Calculated properties

At the r²SCAN level, tetragonal Ca3GeSe4 in No. 123 shows a calculated Eg (direct) of 1.118 eV.

At the derived from AMSET without the carriers' screening of phonons (r2SCAN's bands fitted to HSE06's, with spin-orbit coupling), and from the phonons' Boltzmann equation (r2SCAN+rVV10) level, monoclinic AgIn2NaSe4 in No. 13 shows a figure of merit zT at 600 K and optimal hole doping, with κl scaled from its 300 K value of 1.42.

At the r²SCAN level, copper dissolved at low concentration in orthorhombic HfMoN2 in No. 62 (remark: it replaces Hf) shows an enthalpy of solution at saturation of 1.17 eV and a solute misfit volume of -1.2 Å³ per solute atom.

At the PBE0@PBE level, wolframite-type magnesium wolframate in No. 13 shows a calculated Eg (direct) of 5.921 eV. As measured, it has an optical gap of 4.17 eV (at an unstated temperature, by ultraviolet–visible spectroscopy, on a sample made by solid-state reaction).

At the PBEsol level, rhombohedral Mo3Nb2Ta4W3 in No. 166 (superlattice period 1 + 1) shows a C33 of 348.5 GPa, a C44 of 75.83 GPa, a ν (Hill average) of 0.346, a polycrystalline longitudinal sound velocity of 5.005 km s⁻¹, a shear sound speed (polycrystalline) of 2.428 km s⁻¹ and a Debye temperature from elastic constants of 314.9 K.

According to HSE06, W on Nb's site in InNbO4 in P2/c has an E_ZPL (hole capture, initial charge 0) of 3.90 eV, a relaxation energy for hole capture in charge state 0 of 0.87 eV, a mean phonon energy Eph for capture of a hole by the 0 charge state of 89 meV, a HR factor S, lower limit (h⁺ capture, charge state 0) of 9.8, a classical barrier for nonradiative hole capture in charge state 0 of 2.63 eV and an Eem (radiative h⁺ capture, initial charge 0) of 3.03 eV.

According to r²SCAN, YScCTe in P63mc has an average QTAIM atomic volume of Y of 14.8 Å³, an average QTAIM atomic volume of Sc of 10.9 Å³, an average QTAIM atomic volume of C of 21.3 Å³ and an average QTAIM atomic volume of Te of 34.4 Å³.

At the r²SCAN level, CuAlGeSe4 in I-4 (at 300 K) shows a force from third-order IFCs as % of that from second-order IFCs at classical thermal displacements of 18, a Γ_4ph as a percentage of Γ_total for heat-carrying phonons of 9 and a percentage contribution of tunneling to thermal conductivity of 1.

According to r2SCAN+rVV10, an orthorhombic gadolinium aluminate (100)/cubic cesium fluoride (110) stack has a work of interfacial separation of 0.94 J/m2, a shortest film–substrate distance of 2.16 Å and an interface dipole of 2.52 eV.

According to r²SCAN, rhombohedral C2CaCs2O6 in No. 166 has a magnitude of the Ca quadrupole coupling constant of 2.20 MHz, a highest pure quadrupole resonance frequency of calcium of 0.471 MHz, an electric field gradient Vzz at C of 3.00 ×10²¹ V/m², a (Vxx − Vyy)/Vzz at the C site of 0.00, an electric field gradient Vzz at O of -12.6 ×10²¹ V/m² and a (Vxx − Vyy)/Vzz at the O site of 0.98.

At the r²SCAN level, monoclinic MgO3Zn2 in No. 9 (300 K) shows a heat-carrier mean free path (median) of 140 nm, a median heat-carrier speed of 3.5 km s⁻¹ and a median phonon lifetime (heat-carrying modes) of 35 ps.

According to r²SCAN, trigonal PdRh2Sr6 in No. 162 has an average QTAIM atomic volume of Sr of 27.6 Å³, an average QTAIM atomic volume of Rh of 52.3 Å³ and an average QTAIM atomic volume of Pd of 59.9 Å³.

At the r²SCAN level, orthorhombic IrPdTa in No. 63 shows an electric field gradient Vzz at Ta of 6.82 ×10²¹ V/m², a (Vxx − Vyy)/Vzz at the Ta site of 0.61, a magnitude of the Ta quadrupole coupling constant of 523 MHz, a highest pure quadrupole resonance frequency of tantalum of 108 MHz, an electric field gradient Vzz at Pd of -7.41 ×10²¹ V/m² and a (Vxx − Vyy)/Vzz at the Pd site of 0.77.

At the r²SCAN level, trigonal CaO6SeTi in No. 162 shows a magnetic moment of 0.06 μB/atom.

According to r²SCAN, KLiTiF6 in P312 has a convex hull distance ΔE_hull of 8 meV per atom, an E_coh of 4.89 eV per atom and a ρ_calc of 2.60 g cm⁻³.

At the HSE06 + SOC level, SrLaAsTe in R3m shows a 600 K conductivity-to-relaxation-time ratio (undoped) of 0.00011 ×10¹⁸ per Ω m s and a 900 K conductivity-to-relaxation-time ratio (undoped) of 0.0078 ×10¹⁸ per Ω m s.

At the r²SCAN level, tetragonal Be2CaN2 in No. 140 shows an incompressibility of 121 GPa.

According to PET-MAD-S 1.6 (machine-learned potential), RhGa in P213 (-1% biaxial strain in the (001) plane) has a mean atomic volume of 13.9 Å³ per atom. In the lab, unstrained RhGa (Pm-3m) shows a volume of 13.55 Å³/atom (diffraction).

At the PBEsol level, BaCa2Bi2 in P-3m1 (remark: doubtful: the cell and its end members may not have kept one structure) shows a ΔH_mix relative to Ba3Bi2 (P-3m1) and Ca3Bi2 (P-3m1) of -41.7 meV per atom.

According to r2SCAN + SOC, positive charge carriers (holes) in triclinic TlC3H2S in No. 2 has an absolute Seebeck coefficient S(T = 900 K) at doping level N = 1e+18 cm⁻³ of 743 μV/K, an absolute Seebeck coefficient S(T = 900 K) at doping level N = 1e+19 cm⁻³ of 545 μV/K, an absolute Seebeck coefficient S(T = 900 K) at doping level N = 1e+20 cm⁻³ of 347 μV/K and an absolute Seebeck coefficient S(T = 900 K) at doping level N = 1e+21 cm⁻³ of 147 μV/K.

According to r2SCANh, PbBeZn2S4 in P3m1 has a calculated Eg (direct) of 1.968 eV.

According to r2SCAN+rVV10, monoclinic CsLaS4Ti in No. 11 has a convex hull distance ΔE_hull of 9 meV per atom, an E_coh of 5.12 eV per atom and a ρ_calc of 3.61 g cm⁻³.

According to r2SCAN+rVV10, triclinic Ag2S3SeSnSr in No. 1 (300 K) has a 50% thermal conductivity accumulation frequency at 100 nm grain size of 31 cm⁻¹ and a 90% thermal conductivity accumulation frequency at 100 nm grain size of 111 cm⁻¹.

At the r2SCAN+rVV10 level, orthorhombic BiGeSr in No. 63 shows a product of resistivity and electron mean free path along the least favourable axis of 41.7 ×10⁻¹⁶ Ω m².

According to r²SCAN, tetragonal CuF2Sr2Te2 in No. 115 (300 K) has a heat-carrier mean free path (median) of 18 nm, a median heat-carrier speed of 2.0 km s⁻¹ and a median phonon lifetime (heat-carrying modes) of 8.7 ps.

According to r²SCAN, orthorhombic Al5CuFeLa in No. 44 (+2.25% shear, axes [001] and [010]) has a DOS within ~0.2 eV of EF of 0.474 states/eV per atom, an E_strained − E_unstrained of 1.496 meV per atom and a shearing stress of 1.224 GPa.

According to r2SCAN+U, monoclinic BaCaFe4O7 in No. 9 has a ρ_calc of 4.67 g cm⁻³.

At the r²SCAN level, Ti6Sn2Sb in P-62m shows a shear modulus G of 43.7 GPa, a Young's modulus of 117 GPa, a Poisson ratio of 0.34, a ρ_calc of 6.28 g cm⁻³, a modulus of hydrostatic compression of 117 GPa and an AU of 0.39.

According to PET-OMAD-S (machine-learned potential), trigonal GaInTe in No. 156 has a C44 of 31.16 GPa, a ν (Hill average) of 0.281, a polycrystalline longitudinal sound velocity of 2.941 km s⁻¹, a shear sound speed (polycrystalline) of 1.624 km s⁻¹ and a Debye temperature from elastic constants of 180.9 K.

According to MEAM (force field), δ-Al3Pd2 (under 4.5 GPa) has a lowest optical-branch frequency at the BZ center (negative for an imaginary mode) of 98.17 cm⁻¹.

According to LDA, monoclinic PbSe2Te2Zn3 in No. 8 has a calculated Eg (direct) of 1.331 eV.

According to r²SCAN, Mg4AgZn2 in R-3m has a reflectance dip wavelength of 700 nm and a minimum reflectance of the dip of 64 %.